| Crystal | Space group | System | Method | Remark | Result | observed |
|---|---|---|---|---|---|---|
| Pt2Si(101) on top of cubic HfO2(111) | - | - | r2SCAN+rVV10 | this method failed a lab check: work of separation | work of separation 0.72 J/m² | - |
| AlCu4 | No. 11 | - | r2SCAN | - | mean Bader charge (Cu) -0.41 e; mean Bader charge (Al) 1.66 e | - |
| CoMoRu | No. 38 | - | MACE-MPA-0 (machine-learned potential) | - | bulk modulus 273 GPa | - |
| NTi2Zn MAX phase | - | - | AM05 | - | density of states within about 0.2 eV of the Fermi level 0.565 states/eV per atom | - |
| LiCeO2 | P21/c | at 300 K | r2SCAN+U | - | lattice thermal conductivity 2.7 W/(m K); isotopically pure lattice thermal conductivity 2.7 W/(m K); lattice thermal conductivity in 100 nm grains 2.1 W/(m K); lattice thermal diffusivity 1.0 mm²/s; isochoric heat capacity 2.67 MJ/(m³ K); heat capacity weighted anharmonic linewidth percent of frequency 6.6 | - |
| Cl9Na2Nb3 | No. 12 | - | r2SCAN | - | density 3.24 g/cm³ | - |
| downeyite (O2Se) | - | +2.25% shear strain between [110] and [001] | rVV10 | without LO-TO splitting | highest zone-center phonon frequency 867 cm-1 | - |
| ordered Ge0.5Si1.5C3 | No. 8 | - | r2SCAN | - | formation energy 0.5 eV/atom | - |
| L12 FePd3 | No. 221 | at 5 GPa | PBEsol | - | density of states within about 0.2 eV of the Fermi level 0.895 states/eV per atom; spin polarisation near the Fermi level -51.89 %; largest spin moment on one atom 3.297 μB | FePd3 (Pm-3m) at ambient pressure: ordered moment = 2.86 μB (for Fe, ordered alloy, neutron diffraction) |
| CrF5Rb2 | No. 123 | +4.5% biaxial strain in the (001) plane, other dimensions held | HSE03 | - | highest zone-centre vibration of the computed cell 596.8 cm⁻¹; largest spin moment on one atom 2.570 μB; energy relative to the unstrained cell 10.31 meV/atom; mean in-plane stress, positive in tension 1.727 GPa | - |
| AgCuRh2Sc4 | No. 166 | - | r2SCAN | - | volume 17 Å³/atom | - |
| BrCl3H2Y2 | No. 156 | - | r2SCAN+rVV10 | - | electron density of states mass 6.2 m_e; effective density of conduction states at 300 K 3.9e+20 per cm³; distance to the next conduction band 0.01 eV; hole mass 2.5 m_e; hole density of states mass 3.9 m_e; effective density of valence states at 300 K 1.9e+20 per cm³ | - |
| hexagonal perovskite Ba5Nb4O15 | - | - | r2SCAN0 | - | electronic permittivity 4.17 | - |
| BaCl2O6Se2Zn2 | No. 166 | - | r2SCAN | - | field gradient Vzz (Ba) 5.80 ×10²¹ V/m²; field gradient's asymmetry (Ba) 0.00; quadrupole coupling size (Ba) 33.1 MHz; highest NQR line (Ba) 16.5 MHz; field gradient Vzz (Zn) -0.52 ×10²¹ V/m²; field gradient's asymmetry (Zn) 0.00 | - |
| Ba2MgSnS5 | Cmc21 | - | HSE06 | - | theoretical least direct gap 1.26 eV; theoretical band gap with spin-orbit coupling 1.23 eV; theoretical least direct gap with spin-orbit coupling 1.23 eV | - |
| MnS4SnTl2 | No. 121 | - | PBEsol | doubtful | hole mass (harmonic mean over directions) 0.851 m_e | - |
| Au2Pt | No. 164 | - | HSE06 | - | density of states within about 0.2 eV of the Fermi level 0.322 states/eV per atom; mean Fermi velocity 10.41 10⁵ m/s | - |
| LaPt2Ti2 | No. 139 | - | r2SCAN | - | unscreened plasma energy of free electrons 4.25 eV; least unscreened plasma energy over polarisations 3.72 eV; lowest plasmon 12.39 eV; plasmonic quality −ε1/ε2 at 633 nm 0.19; sunlight absorbed by an opaque piece 45 %; daylight through a 10 nm film 27 % | - |
| Mg2Si(110) on top of CsBr(110) | - | - | r2SCAN+rVV10 | - | work of separation 0.498 J/m²; shortest distance across 3.15 Å; interface dipole 2.42 eV | - |
| m-HfO2 | - | +2% uniaxial strain along [001] | OFR2 | - | volume 11 Å³/atom | unstrained HfO2 (P21/c): volume = 11.53 Å³/atom (diffraction) |
| MgV2O4 | I41/amd | at 5 GPa | N12 | - | net magnetic moment 0.0 μB/atom | - |
| AsBa2NNi | No. 123 | - | r2SCAN | - | field gradient Vzz (N) -3.57 ×10²¹ V/m²; field gradient's asymmetry (N) 0.00; quadrupole coupling size (N) 1.76 MHz; highest NQR line (N) 1.32 MHz | - |
| Sr3Sb2 | P-3m1 | - | r2SCAN+rVV10 | - | energy above hull 26 meV/atom; cohesive energy 3.52 eV/atom; density 4.41 g/cm³; formation energy with spin-orbit coupling -1.231 eV/atom | - |
| F6FeLa | No. 225 | +1.6% biaxial strain in the (110) plane | HSE06 | - | lowest optical phonon at the zone centre (negative if imaginary) 27.90 cm⁻¹ | - |
| BaO(100) on top of CaTiO3(010) | - | - | r2SCAN+rVV10 | - | work of separation 2.61 J/m²; shortest distance across 2.02 Å; interface dipole -3.23 eV | - |
| ordered Hf0.5Zr0.5O2 | No. 119 | - | r2SCAN | - | formation energy -3.7 eV/atom | - |
| F5SrYb | No. 15 | - | r2SCAN | - | mean Bader basin volume (Sr) 16.2 Å³; mean Bader basin volume (Yb) 11.3 Å³; mean Bader basin volume (F) 13.1 Å³ | - |
| Mn2O8Ti3 | No. 12 | - | r2SCAN+U | - | shear modulus 39.7 GPa; Young's modulus 110 GPa; Poisson ratio 0.38; density 4.29 g/cm³; hydrostatic bulk modulus 152 GPa; universal anisotropy index 8.2 | - |
| RbGdSe4 | P4/nbm | - | r2SCAN+rVV10 shifted to the HSE06 gap | - | refractive index at 589 nm (across c) 3.17; refractive index at 589 nm (along c) 2.37 | - |
| Sc3Sb2Te | Immm | - | r2SCAN+rVV10 | - | theoretical band gap 0.0 eV | - |
| Pd4SrTe2 | No. 136 | - | r2SCAN | - | states at Fermi level with spin-orbit coupling 0.50 per eV per atom | - |
| La6P4Si | No. 63 | (100) slab, outermost layer La6P4Si, subsurface La6P4Si | r2SCAN+rVV10 | - | tensile surface stress averaged over directions 0.4 N/m | - |